Simulation summary

Q: What does r²SCAN with spin–orbit coupling give for holes in Mg2ZnO3 (space group P-3m1)?
A: The S (600 K, doping 1e+18 cm⁻³) is 810 μV/K, the S (600 K, doping 1e+19 cm⁻³) is 612 μV/K, the S (600 K, doping 1e+20 cm⁻³) is 416 μV/K and the S (600 K, doping 1e+21 cm⁻³) is 233 μV/K.

Task: estimate the r2SCAN result for the niobium phosphide NbP (space group P-6m2).
Answer: enthalpy of formation -1.10 eV per atom

Task: estimate the r2SCAN result for the (110) surface of CuZn2AlSe4 (space group I-42m) (ending in CuAlSe2 over Zn2Se2, from the bulk band edges).
Answer: surface ionization energy 5.35 eV

Q: What does r²SCAN with HSE06 band edges give for v_F in ordered Ba0.25Sr0.75F2 (space group Pm-3m) (in the growth that favours it most)?
A: The formation energy at the VBM for charge state +1 is -6.31 eV, the formation energy at the VBM for charge state 0 is 0.57 eV and the formation energy at the VBM for charge state -1 is 8.81 eV.

Task: estimate the MACE-MPA-0 (machine-learned potential) result for rock-salt AlP.
Answer: average volume per atom 16.2 Å³/atom

Q: What does r2SCAN give for FeON (space group I4/mmm)?
A: The energy above the convex hull is 151 meV per atom, the cohesive energy is 4.93 eV per atom and the calculated density is 4.51 g/cc.

Task: estimate the r²SCAN+rVV10 result for a Cu3Al(021)/Ir(110) stack.
Answer: ideal work of separation (W_sep) 4.49 J/m2, minimum interfacial distance 2.42 Å and work function difference (Cu3Al minus Ir) -0.37 eV

Q: What does HSE06+D3 give for C6Al2Cl10N2S4 (space group P-1)?
A: The average volume per atom is 23.1 Å³/atom.
In experiments on C6Al2Cl10N2S4 (P-1), the volume is 22.63 Å³/atom (293 K, diffraction).